SnGa3Ir4Sr2 in P-4m2, no. 115 by DFT-r2SCAN → bulk modulus 120 GPa
La2Ge2Se in R-3m, no. 166 by PET-OMAD-S (machine-learned potential) → shear modulus (Hill average) 13.91 GPa, Young's modulus (Hill average) 38.91 GPa, elastic constant C11 88.31 GPa, elastic constant C12 59.92 GPa, elastic constant C13 53.15 GPa, elastic constant C33 72.60 GPa
NiCoMg in Amm2, no. 38 by DFT-r2SCAN → mean Bader basin volume (Mg) 5.6 Å³, mean Bader basin volume (Co) 16.4 Å³, mean Bader basin volume (Ni) 17.1 Å³
WTi2Si2 in P4/mbm, no. 127 by DFT-r2SCAN → magnetic moment 0.00 μB per atom
AgSmS2 in R-3m by PBEsol+U → calculated band gap 0.00 eV
TaMn4Zn in F-43m by DFT-r2SCAN → mean Bader basin volume (Ta) 16.0 Å³, mean Bader basin volume (Mn) 12.6 Å³, mean Bader basin volume (Zn) 13.5 Å³
CuRb2Te2 in C2/m, no. 12 by r²SCAN+rVV10 → interband ε2 (3 eV) 0.31, interband ε2 (5 eV) 4.9
YAH (AlYO3) by MS2 → volume 11.7 Å³ per atom; vs measured: volume = 12.34 Å³/atom (diffraction)